Computed values

crystal	symmetry	system	theory	remark	result	observed
Ba₂UO₂(PO₄)₂	P1̄	T = 300 K	r²SCAN	-	lattice thermal conductivity κL 1.1 W/m-K; kL (no isotope scattering) 1.1 W/m-K; lattice contribution to the thermal conductivity with 100 nm grains 0.93 W/m-K; phonon thermal diffusivity 0.61 mm²/s; isochoric volumetric heat capacity 1.85 MJ/(m³ K); anharmonic linewidth/frequency (heat-capacity-weighted, %) 4.1	-
potassium uranate	I4/mmm	under biaxial strain of +2% in the (100) plane	r²SCAN	-	static k value 13.1	-
YCu₄	I4/mmm	-	r²SCAN	-	ε″ (interband, 3 eV) 9.2; ε″ (interband, 5 eV) 6.7	-
MgHgSe₂	Pmn2₁	mobile electrons	HSE06+SOC	-	peak relaxation-time-normalized power factor at 300 K 1.5 ×10¹⁰ W/(m K² s); peak relaxation-time-normalized power factor at 600 K 4.0 ×10¹⁰ W/(m K² s); peak relaxation-time-normalized power factor at 900 K 7.1 ×10¹⁰ W/(m K² s)	-
amorphous Zn₀.₅Ge₀.₂₈W₀.₁₇Al₀.₀₅O₁.₆₅	-	-	r2SCAN+rVV10	a learned potential made the glass; this method failed its lab check; its conductivities tend to be low	Allen–Feldman thermal conductivity κAF at T = 100 K 0.379 W/m-K; Allen–Feldman thermal conductivity κAF at T = 150 K 0.481 W/m-K; Allen–Feldman thermal conductivity κAF at T = 200 K 0.544 W/m-K; Allen–Feldman thermal conductivity κAF at T = 250 K 0.588 W/m-K; Allen–Feldman thermal conductivity κAF at T = 400 K 0.660 W/m-K; Allen–Feldman thermal conductivity κAF at T = 500 K 0.684 W/m-K	-
AgRhIO6	P-31c	-	r²SCAN	-	modulus of the Ag atomic spin moment with SO coupling 0.21 Bohr magnetons; modulus of the Rh atomic spin moment with SO coupling 0.32 Bohr magnetons; net μ_spin (SOC) 0.98 μB per formula unit	-
cobalt(III) oxide	Pbcn	-	r2SCAN+U	-	electron effective mass me* along the c direction 3.0 m₀; electron effective mass along a 3.4 m₀; electron mass parallel to the b-axis 4.9 m₀	-
Bi₂TeO₆	P2₁/c	hydrogen interstitial defect, in equilibrium with the competing phases the host would decompose into	r2SCAN with HSE06 band edges	further charges may be stable	formation energy E_f of the defect with charge +1 for a Fermi level at the top of the valence band -1.38 eV; formation energy E_f of the defect with charge 0 for a Fermi level at the top of the valence band 2.27 eV; formation energy E_f of the defect with charge -1 for a Fermi level at the top of the valence band 4.94 eV	-
PdPt₂Sb₂	R3̄m	-	PBEsol	-	bulk elastic modulus 145 GPa	-
Na₂CdPuSe₄	P2/m	-	r2SCAN+rVV10 shifted to the HSE06 gap	-	589 nm refractive index for polarization 31° off the c-axis 2.50; index of refraction at 12° to the a-axis for a wavelength of 589 nm 2.72; refractive index along the b axis at 589 nm 2.74	-
(101̄1)-oriented Ca₂PtZn₆ surface	P3̄m1	outermost layer Ca, subsurface Zn	r²SCAN	-	outward displacement of the outermost Ca atoms relative to the slab centre -0.09 Å	-
CrPTeS₃	C2/m	T = 600 K	r2SCAN+rVV10	-	wavenumber below which modes carry 50% of the heat in a polycrystal with 100 nm grains 43 1/cm; wavenumber below which modes carry 90% of the heat in a polycrystal with 100 nm grains 102 1/cm	-
CZTS	P4̄2m	hole transport	HSE06+SOC	-	maximum power factor divided by relaxation time at 300 K with a Seebeck coefficient magnitude of at least 100 μV/K 15 ×10¹⁰ W/(m K² s)	-
Mg3Se2S	Immm	-	r²SCAN	-	mean on-site force constant Φii of Mg 67 N/m; mean on-site force constant Φii of Se 99 N/m; mean on-site force constant Φii of S 90 N/m	-
Hf2TiVO8	Pmmn	-	HSE06	-	maximum local spin moment 0.979 Bohr magnetons	-
Y₂MoO₆	Ccce	-	the learned potential PET-MAD, at its own relaxed structure and not DFT's	-	volume after relaxation with a machine learning potential 12.90 Å^3/atom; MLFF-predicted E_form after MLFF relaxation -3.208 eV/atom; MLIP energy above competing phases (MLIP-relaxed structures) 12 meV per atom	Y2MoO6 (C2/c): volume 12.70 Å³/atom (diffraction)